compound  symmetry  case  observed  theory  remark  result
Pb2MgSn2S5  R-3m  -  -  PET-OMat-S (machine-learned potential)  -  shear modulus (Hill average) 26.27 GPa; Young's modulus (Hill average) 67.97 GPa; elastic constant C11 80.75 GPa; elastic constant C12 35.05 GPa; elastic constant C13 44.09 GPa; elastic constant C33 88.52 GPa
monoclinic double perovskite Sr2NiTeO6  -  -  -  r2SCAN+U and HSE06  -  highest polar longitudinal frequency 755 cm-1
Pt10CuNi  Imm2  -  -  HSE06  doubtful  energy of mixing from Pt5Ni and Pt5Cu in the P-62m structure -11.91 meV/atom
Ca2ZnBiSb  Pmmn  -  -  r2SCAN+rVV10  -  field gradient Vzz (Sb) 18.9 ×10²¹ V/m²; field gradient's asymmetry (Sb) 0.36; quadrupole coupling size (Sb) 248 MHz; highest NQR line (Sb) 72.5 MHz
C5H18CeClO10  P-1  -  -  HSE06  -  theoretical band gap 4.47 eV
CuAgSb  I4/mmm  -  -  r2SCAN  -  plasma frequency 5.86 eV; rms Fermi velocity 8.04 ×10⁵ m/s; resistivity times mean free path 12.5 ×10⁻¹⁶ Ω m²; lowest plasma frequency 5.04 eV; highest plasma frequency 6.23 eV; resistivity times mean free path along best axis 11.5 ×10⁻¹⁶ Ω m²
ZrCu8In3  R3m  -  -  r2SCAN  -  shear modulus 53.4 GPa; Young's modulus 141 GPa; Poisson ratio 0.32; density 8.94 g/cm³; hydrostatic bulk modulus 129 GPa; universal anisotropy index 0.21
Sr3Ta6Si4O26  P-62m  -  -  r2SCAN  -  elastic constant (C11) 239 GPa; elastic constant (C12) 78.2 GPa; elastic constant (C13) 6.1 GPa; elastic constant (C33) 214 GPa; elastic constant (C44) 59.6 GPa
Ir5In2Sn5  I4mm  -  -  r2SCAN  -  plasma frequency 2.64 eV; rms Fermi velocity 3.00 ×10⁵ m/s; resistivity times mean free path 24.1 ×10⁻¹⁶ Ω m²; lowest plasma frequency 2.57 eV; highest plasma frequency 2.68 eV; resistivity times mean free path along best axis 23.9 ×10⁻¹⁶ Ω m²
YbH2  P6_3/mmc  -  YbH2 (orthorhombic Pnma): bulk modulus = 40.2 GPa (Murnaghan equation of state, high-pressure XRD)  r2SCAN  -  bulk modulus 65 GPa
In3Al2N2P3  R3m  -3% biaxial strain in the (0001) plane  -  TPSSh  -  theoretical smallest direct gap 0.358 eV
K2CdSnS4  I-42m  -  K2CdSnS4 (monoclinic): density = 3.209 g/cm³ (X-ray density)  r2SCAN  -  lattice constant a 7.802 Å; lattice constant c 6.762 Å; density 3.530 g/cm³; mean distance to the nearest neighbour 2.660 Å; shortest distance from Cd to its first shell of neighbours 2.596 Å; longest distance from Cd to its first shell of neighbours 2.596 Å
gamma-InSe  -  +1% uniaxial strain along [1-100]  -  HSE06+D3  -  volume 30.2 Å³ per atom
Hf6CuTe2  P-62m  -  -  r2SCAN  -  mean interband ε2 from 800 to 2500 nm 40
TaCoGe  P6_3mc  -  -  SevenNet-l3i5 (machine-learned potential)  without LO-TO splitting  top optical phonon 279 cm⁻¹
C10H12ClN3O3S  Cc  -  -  r2SCAN+rVV10  -  nearest neighbours (H–Cl) 2.04 Å
NbMoB  Cmcm  -  -  r2SCAN  -  reflectance (450 nm) 51 %; reflectance (550 nm) 54 %; reflectance (633 nm) 55 %; reflectance (650 nm) 55 %
TaMo  Fd-3m  on the lattice of WMo  -  HSE06  -  Poisson's ratio (Hill average) 0.384; longitudinal speed of sound in a polycrystal 5.265 km/s; transverse speed of sound in a polycrystal 2.288 km/s; elastic Debye temperature 307.7 K
LiZrRhGe  F-43m  -  -  DD-r2SCANH  -  theoretical smallest direct gap 2.458 eV
HfCoP  Pnma  -  -  r2SCAN  -  percent change of axes for 1 percent of volume (a) 0.34; percent change of axes for 1 percent of volume (b) 0.31; percent change of axes for 1 percent of volume (c) 0.35
KIn2AlCl6  P-3m1  -  -  r2SCAN+rVV10 shifted to the HSE06 gap  -  onset of direct absorption at 1 per μm 4.52 eV; theoretical onset above band gap 0.00 eV; onset of direct absorption at 10 per μm 4.54 eV; direct absorption at 589 nm 0.00 per μm; efficiency of an ideal solar cell 0.5 μm thick by direct absorption 0.0 %
Rb2KRuOF5  I4mm  -  -  r2SCAN  -  energy above hull 9 meV/atom; cohesive energy 4.09 eV/atom; density 3.94 g/cm³
PtTi–a-HfO2 interface  -  -  -  r2SCAN with HSE06 band edges  a learned potential made the glass; doubtful  hole barrier 4.09 eV
Pb7Bi4Se13  C2/m  -  -  HSE06  -  least vertical distance from the electrons' band to the next, near its edge, in HSE06, up to 5 eV 0.16 eV
CaGdCuSeS2  Cmcm  -  -  r2SCAN shifted to the HSE06 gap  -  refractive index at 589 nm (along a) 2.73; refractive index at 589 nm (along b) 2.64; refractive index at 589 nm (along c) 2.73
CaO  -  -2.4% biaxial strain in the (110) plane  unstrained CaO (cubic, Fm-3m): refractive index = 1.838 (at 589 nm, 298 K)  HSE06+BSE  -  binding energy of the lowest direct exciton 0.451 eV; energy of the lowest bright exciton 5.107 eV; refractive index at 589 nm with excitons 2.008
RbBe2InCl6  C2/c  -  -  r2SCAN+rVV10  -  energy of formation -1.65 eV per atom
Ca2NpO4  Pbam  -  -  HSE06  -  theoretical least direct gap 3.62 eV
orthorhombic inverse perovskite Ca3GeO  Pnma  -  Ca3GeO (Imma): band gap = 0.8 eV (powder, diffuse reflectance)  r2SCAN  -  theoretical band gap 0.44 eV
Sr3LaMg4  P4/mmm  -  -  r2SCAN  -  shear modulus 14.1 GPa; Young's modulus 35.1 GPa; Poisson ratio 0.24; density 2.91 g/cm³; hydrostatic bulk modulus 22.8 GPa; universal anisotropy index 2.0
KPuF6  P-31c  -  -  r2SCAN+U  -  magnetisation 0.22 T
CaPtAl2Si  I4mm  -  -  r2SCAN  -  interband ε2 (0.5 eV) 12; interband ε2 (0.75 eV) 9.8; interband ε2 (1 eV) 9.7; interband ε2 (1.25 eV) 16; interband ε2 (1.5 eV) 12; interband ε2 (2 eV) 22